Measured properties

Experiments find that TiCdO3 (Pnma, 20 atoms per cell, 300 K, high-resolution neutron powder diffraction) has a volume of the conventional unit cell of 219.2 Å³. Experiments find that PbS (cubic, Fm-3m, 8 atoms per cell) has a volume of the conventional unit cell of 209.6 Å³. Experiment gives Cr2Zr (MgZn2 type (C14), P63/mmc, 12 atoms per cell, low-temperature phase) a volume of the conventional unit cell of 185.5 Å³. Experiment gives (NH4)2SeBr6 (K2PtCl6 type (J1_1), Fm-3m, 68 atoms per cell) a volume of the conventional unit cell of 1151 Å³.